Formula; Symmetry; Case; Method; Remark; Highest phonon wavenumber at q = 0 (without LO–TO splitting) [cm⁻¹]; expt.
Ag2PbS2; P-3m1; on the lattice of BaAg2S2; LDA; without LO-TO splitting; 235; -
high-pressure clinoenstatite (MgSiO3); C2/c; -2.25% biaxial strain in the (001) plane; rigid-ion Morse (force field); "doubtful: the cell's symmetry or starting geometry may have kept it from a lower structure; without LO-TO splitting"; 946; unstrained MgSiO3 (R-3): highest zone-centre phonon = 802 cm⁻¹ (powder, 293 K, Raman spectroscopy)
Nb3TiC4; Pm-3m; -; PBEsol; without LO-TO splitting; 616; -
CsGeAs; P3m1; -; PBEsol+D3; without LO-TO splitting; 244; -